Computed values

BiCdO2Cl [P21/m] by vdW-DF2 → lattice constant a 6.416 Å, lattice constant b 4.313 Å, lattice constant c 7.788 Å, cell angle β 98.91 degrees [experimental value: a = 7.588, b = 4.14, c = 6.059 Å (293 K, powder X-ray diffraction, on the paper's own axes)]